Experimental results

## BaMn2P2 (I4/mmm, in a collinear Néel-type pattern, down to 2 K, by magnetic susceptibility, on a single crystal)
Lab-measured results
magnetic order: antiferromagnetic

## TbFe3(BO3)4 (P3121, low-temperature trigonal P3_121)
Lab-measured results
magnetic order: antiferromagnetic